DFT (r2SCAN) gives aluminum phosphide (AlP) (P6cc) (no spin) a computed minimum direct band gap of 2.55 eV. When AlP (F-43m) is measured, the smallest direct gap is 3.55 eV (300 K).
hybrid DFT (HSE06) predicts that RbNa2Bi (Fm-3m) has a computed minimum direct band gap of 0.43 eV.
r2SCANh predicts that RbLiLu2O4 (Amm2) has a computed minimum direct band gap of 4.84 eV, a ρ_calc of 7.27 g/cm^3 and an energy relative to the most stable decomposition products of 102 meV/atom.
hybrid DFT (HSE06) gives LaSbOSe2 (P21/m) a computed minimum direct band gap of 0.28 eV and a ρ_calc of 5.78 g/cm^3. When LaSbOSe2 (P4/nmm) is measured, the band gap is 1.0 eV (powder, diffuse reflectance).
DFT (r2SCAN) gives disodium hydrogen phosphate (Na2HPO4) (P21) a computed minimum direct band gap of 5.70 eV.
hybrid DFT (HSE06) gives KTeO3 (Fm-3m) a computed minimum direct band gap of 2.07 eV.
hybrid DFT (HSE06) predicts that Ba(OH)Cl·H2O (P21/m) has a computed minimum direct band gap of 5.79 eV.
DFT (r2SCAN) gives CsSnBr3 (P4/mbm) a computed minimum direct band gap of 0.79 eV.